Task: estimate the DFT-r2SCAN result for Zn3CoSr (Pm-3m).
Answer: log-log slope of magnetic moment versus volume 2.60 and bulk modulus of elasticity 64.5 GPa

Q: What does DFT-r2SCAN give for La2ZrAg (P4/mmm)?
A: The La 5d orbital occupancy per atom is 2.4, the centroid of the occupied La 5d PDOS (EF = 0) is -1.26 eV, the La 4f orbital occupancy per atom is 0.1, the centroid of the occupied La 4f PDOS (EF = 0) is -0.88 eV, the Zr 4d orbital occupancy per atom is 2.9 and the centroid of the occupied Zr 4d PDOS (EF = 0) is -0.80 eV.

Task: estimate the DFT-r2SCAN result for ZnBaTeO5 (C2/c).
Answer: average partial charge on barium by Bader partitioning 1.64 e, average partial charge on zinc by Bader partitioning 1.35 e, average partial charge on tellurium by Bader partitioning 3.46 e and average partial charge on oxygen by Bader partitioning -1.29 e

Task: estimate the DFT-r2SCAN result for AlAg5Mg2 (Pbam).
Answer: Ag 4d orbital occupancy per atom 9.8, centroid of the occupied Ag 4d PDOS (EF = 0) -5.41 eV, Al 3p orbital occupancy per atom 3.0 and centroid of the occupied Al 3p PDOS (EF = 0) -3.34 eV

Task: estimate the DFT-HSE06 result for Nb2CaBaO6 (Fm-3m) (external pressure of 7.5 GPa).
Answer: calculated band gap 0.00 eV

Task: estimate the r2SCAN with HSE06 band edges result for a Sr atom occupying an Ag lattice site in AgBaSF (P4/nmm) (defect formation energy minimized over growth conditions) (remark: further charges may be stable).
Answer: ΔEf(q = -1) with the Fermi energy at the VBM 5.74 eV

Task: estimate the DFT-r2SCAN result for Tl6TeO6 (R-3).
Answer: average electron effective mass 0.81 m_e

Task: estimate the DFT-r2SCAN result for Ag2SrBaTe2F2 (P4mm).
Answer: longitudinal piezoelectric e constant maximised over direction 0.10 C/m², effective d33 along the optimum direction 4.5 pC/N, max. piezo charge constant d (shear mode) 6.3 pC/N, unsigned hydrostatic piezo coefficient dh 0.3 pC/N, maximum longitudinal piezoelectric voltage coefficient 36.2 mV m/N and maximum piezoelectric coupling k² for the thickness mode 0.1 %

Task: estimate the DFT-HSE06 result for a Mn atom occupying a Zr lattice site in Zr7Ba2O16 (R-3) (on the 3a site, fractional coordinates 0, 0, 0) (remark: further charges may be stable).
Answer: E(+2/0) - E_VBM 0.62 eV, E_CBM - E(+2/0) 4.80 eV, E(0/−1) - E_VBM 2.26 eV, E_CBM - E(0/−1) 3.17 eV, E(−1/−2) - E_VBM 3.01 eV and E_CBM - E(−1/−2) 2.42 eV

Task: estimate the HSE06 with spin–orbit coupling result for valence-band holes in GeO2 (Ama2) (remark: The holes are so heavy that they may hop rather than move in bands, which the calculation assumes).
Answer: Seebeck coefficient S at T = 900 K and doping concentration 1e+18 cm⁻³ 923 uV/K, Seebeck coefficient S at T = 900 K and doping concentration 1e+19 cm⁻³ 725 uV/K, Seebeck coefficient S at T = 900 K and doping concentration 1e+20 cm⁻³ 527 uV/K and Seebeck coefficient S at T = 900 K and doping concentration 1e+21 cm⁻³ 329 uV/K

Task: estimate the DFT-r2SCAN result for AlY2 (P6_3/mmc).
Answer: Bader volume averaged over Y sites 20.2 Å3 and Bader volume averaged over Al sites 39.6 Å3

Q: What does r2SCAN+rVV10 shifted to the HSE06 gap give for TiRbCsTe3 (C2/m)?
A: The calculated optical absorption onset relative to Eg is 0.27 eV, the E_onset (direct absorption, α = 10/μm) is 2.42 eV, the linear absorption coefficient (direct transitions, 589 nm) is 4.2 per μm and the ideal PCE at 0.5 μm absorber thickness (direct transitions only) is 24.7 %.

Q: What does r2SCAN with HSE06 band edges give for a Sm atom occupying an In lattice site in In5RbS8 (C2/m) (Wyckoff 4i, x = 0.21, y = 0, z = 0.84, growth conditions giving the defect its lowest formation energy) (remark: further charges may be stable)?
A: The ΔEf(q = 0) with the Fermi energy at the VBM is 0.49 eV.

Task: estimate the DFT-PBEsol result for NiCo2Fe5 (I4/mmm).
Answer: cell volume per atom 11.0 Å³/atom

Task: estimate the r2SCAN+U result for Rb2Ba2Ni3O9 (P-6m2).
Answer: calculated minimum direct energy gap 1.78 eV

Q: What does r2SCAN+rVV10 with HSE06 band edges give for Sr on Th's site in SrThBr6 (Pmma) (in the growth that favours it most) (remark: further charges may be stable)?
A: The defect formation energy at mid-gap is 0.77 eV.

Q: What does r2SCAN+rVV10 give for In4Se3S2 (C2/m)?
A: The crystal density is 5.76 g/cm^3, the energy above the convex hull of competing phases is 57 meV/atom, the atomisation energy per atom is 3.41 eV atom⁻¹ and the N(EF) is 0.22 per eV per atom.

Q: What does DFT-r2SCAN give for Cu2BaO2 (I4_1/amd)?
A: The cell volume per atom is 16.5 Å³/atom.
When it is measured, the volume is 16.48 Å³/atom (diffraction).

Q: What does r2SCAN+rVV10 give for C2/m CuAl(11-2)/Fm-3m ZrO2(110)?
A: The shortest distance across the interface is 1.81 Å and the interface dipole is 2.48 eV.

Q: What does r2SCAN+rVV10 give for WO2F2 (Cmcm)?
A: The highest phonon frequency ω_max is 1076 cm⁻¹, the highest LO phonon frequency at Γ is 1005 cm⁻¹, the mean phonon frequency is 380 cm⁻¹, the first-moment Debye temperature is 730 K, the maximum phonon gap width Δω_max is 199 cm⁻¹ and the E_ZPE is 70.7 meV/atom.

Q: What does DFT-PBEsol give for In3Sr7O2 (Cmmm)?
A: The calculated band gap is 0.00 eV.

Q: What does r2SCAN+rVV10 give for GaKGeSe3 (Cmcm)?
A: The effective mass of electrons along the crystallographic c axis is 0.084 m_e, the me* along a is 0.33 m_e and the me*[010] is 12 m_e.

Task: estimate the r2SCAN+rVV10 result for alacranite (As8S9).
Answer: cell volume per atom 25.2 Å³/atom
Experimentally, it has a volume of 24.85 Å³/atom (diffraction).

Task: estimate the DFT-r2SCAN result for Ga2Pd2MgCa (P-3m1).
Answer: bulk modulus B 73 GPa

Q: What does DFT-r2SCAN give for the (001) surface of rock-salt BaO (Fm-3m)?
A: The surface ionization potential is 3.21 eV.
As measured, BaO (Fm-3m) has a surface ionisation energy of 5 eV (photoemission threshold).

Q: What does r2SCAN+rVV10 give for P-4m2 InGaP2(112) [zincblende (110)] on P31c Si3N4(10-10)?
A: The ideal work of separation (W_sep) is 1.67 J m⁻², the shortest distance across the interface is 2.22 Å and the interface dipole is 0.48 eV.

Q: What does DFT-HSE06 give for W3V (Fm-3m)?
A: The calculated band gap is 0.00 eV.

Q: What does DFT-r2SCAN give for La5CO4 (Immm)?
A: The principal component of the electric field gradient at the carbon site is 0.77 ×10²¹ V/m² and the EFG asymmetry parameter η at the C site is 0.44.

Task: estimate the DFT-r2SCAN result for AuP2 (Cmmm).
Answer: bulk modulus B 95 GPa

Task: estimate the DFT-r2SCAN result for Os4CeB4 (P4_2/n) (T/K = 600).
Answer: median mean free path Λ of thermal energy carriers 34 nm, median group velocity of heat-carrying phonons 2.5 km s⁻¹ and thermal-conductivity-weighted median phonon lifetime 14 ps

Task: estimate the r2SCAN+rVV10 result for AuBa2Te2F2 (P-4m2) (remark: without LO-TO splitting).
Answer: maximum zone-center phonon frequency (no LO-TO splitting) 236 cm⁻¹

Q: What does MS-PBEl give for neutral antisite Ta on the Nb sublattice (site 3 of 4) in Nb4Ta4AsP7 (Cm) (32-atom supercell)?
A: The density of states within about 0.4 eV of the Fermi energy is 0.191 states/eV per atom.